Computed values

| formula | symmetry | method | remark | result | measured |
|---|---|---|---|---|---|
| Na₂CrCl₄ | #14 | r2SCAN+U | - | antiferromagnetic transition temperature 5.9 K; mean-field transition temperature T_MF 9.5 K; T_CW -4.2 K; magnon bandwidth 1.6 meV; maximum magnon propagation speed 0.60 km/s; lowest magnon propagation speed 0.28 km/s | Néel temperature = 8.5 K (give or take 0.5, from the heat capacity, on a polycrystal) |
| low-temperature orthorhombic lanthanum cuprate | - | r2SCAN | - | antiferromagnetic transition temperature 247 K; mean-field transition temperature T_MF 462 K; T_CW -222 K; magnon bandwidth 495 meV; maximum magnon propagation speed 170 km/s | Néel temperature = 290 K (orthorhombic, approximate, neutron diffraction) |
| Na₂Fe₂OSe₂ | #139 | r2SCAN | - | antiferromagnetic transition temperature 95 K; mean-field transition temperature T_MF 284 K; T_CW -100 K; magnon bandwidth 49 meV; maximum magnon propagation speed 13 km/s | - |
| Sr₃Ni₂O₆ | #139 | r2SCAN | - | antiferromagnetic transition temperature 191 K; mean-field transition temperature T_MF 236 K; T_CW 205 K; magnon bandwidth 176 meV; lowest magnon propagation speed 11 km/s | - |
| titanium(III) oxychloride | #59 | r2SCAN+U+rVV10 | - | antiferromagnetic transition temperature 13 K; mean-field transition temperature T_MF 70 K; T_CW -54 K | - |
| SrFeGe3 | I4mm | r2SCAN | With all its spins parallel, the crystal lies 9.8 meV per spin above this order in r2SCAN, which is far less than in the model. So its spins don't follow the model, and none of these values can be relied on | antiferromagnetic transition temperature 270 K; mean-field transition temperature T_MF 312 K; T_CW -219 K; magnon bandwidth 88 meV; maximum magnon propagation speed 48 km/s; lowest magnon propagation speed 38 km/s | - |
| GaTiV₂O₆ | #146 | r2SCAN+U | - | antiferromagnetic transition temperature 61 K; mean-field transition temperature T_MF 124 K; T_CW 98 K; magnon bandwidth 59 meV; maximum magnon propagation speed 1.5 km/s; lowest magnon propagation speed 1.0 km/s | - |
| BaRhRuO₆ | #149 | r2SCAN | - | antiferromagnetic transition temperature 282 K; mean-field transition temperature T_MF 546 K; T_CW -400 K; magnon bandwidth 343 meV; maximum magnon propagation speed 19 km/s; lowest magnon propagation speed 3.1 km/s | - |